Pd's electron affinity is 54 kJ/mol. The measured electron affinity of Ag is 126 kJ/mol. Cd has no positive electron affinity: its atomic anion is unbound. In has an electron affinity of 37 kJ/mol. The electron affinity of Sn is 107 kJ/mol. The measured electron affinity of Sb is 101 kJ/mol. The measured electron affinity of Te is 190 kJ/mol. What is the electron affinity of I? It is 295 kJ/mol. Xe has no positive electron affinity: its atomic anion is unbound. The electron affinity of Cs is 46 kJ/mol.